DFT results

r2SCAN run on strontium orthoplumbate (Pbam, no. 55) finished: energy above the hull (EAH) = 0.0 meV atom⁻¹, cohesive energy of the solid = 4.81 eV per atom, mass per unit volume = 6.75 g/cm^3, formation energy per atom including spin-orbit coupling = -2.237 eV per atom [measured: formation enthalpy = -1565 kJ/mol (powder, 298.15 K, isoperibol solution calorimetry in 6M HCl)]
r2SCAN run on KNa4CuO2Se (P4/mmm, no. 123) finished: energy above the hull (EAH) = 20 meV atom⁻¹, cohesive energy of the solid = 3.17 eV per atom, mass per unit volume = 2.73 g/cm^3